- FeCr2O4 (chromite, spinel, Fd-3m, 56 atoms per cell, natural chromite at 0% Al2O3): unit cell volume (experimental) 584 Å³
- TbSb (Fm-3m, Z = 4, powder): unit cell volume (experimental) 235 Å³
- SrFe12O19 (M-type hexagonal, P63/mmc, 64 atoms per cell, powder, 298 K, heated at 650 C, alpha-Fe2O3 also present, X-ray diffraction): unit cell volume (experimental) 691 Å³
- Al2O3 (corundum, R-3c, hexagonal axes, 30 atoms per cell, single crystal, hexagonal setting, single-crystal X-ray diffraction): unit cell volume (experimental) 255 Å³
- GaP (zincblende, F-43m, Z = 4, 300 K): unit cell volume (experimental) 162 Å³
- SrRh2 (MgCu2 type, Fd-3m, Z = 8, melted in iron crucible under helium): unit cell volume (experimental) 458 Å³
- PrFeAsO (P4/nmm, 8 atoms per cell, diffraction): unit cell volume (experimental) 136 Å³
- NaMgAs (P4/nmm, 6 atoms per cell, diffraction): unit cell volume (experimental) 140 Å³
- V3Rh (A15, Pm-3n, 8 atoms per cell, long-range order parameter 0.83): unit cell volume (experimental) 108 Å³
- IrSn2 (fluorite, Fm-3m, Z = 4, 298 K): unit cell volume (experimental) 255 Å³
- FeSi (cubic, P213, Z = 4): unit cell volume (experimental) 90 Å³
- Ba2FeSbO6 (3C ordered perovskite, Fm-3m, 40 atoms per cell, high-pressure phase made at 65 kbar and 1000 C): unit cell volume (experimental) 530 Å³
- NaMgF3 (Pnma, 20 atoms per cell, 200 K, diffraction): unit cell volume (experimental) 224 Å³
- Co3B7IO13 (F-43c, 192 atoms per cell, diffraction): unit cell volume (experimental) 1780 Å³
- K3YbV2O8 (P-3m1, Z = 1, single crystal, 293 K, single-crystal X-ray diffraction): unit cell volume (experimental) 224 Å³
- Zn3As2O8 (P21/c, 52 atoms per cell, diffraction): unit cell volume (experimental) 617 Å³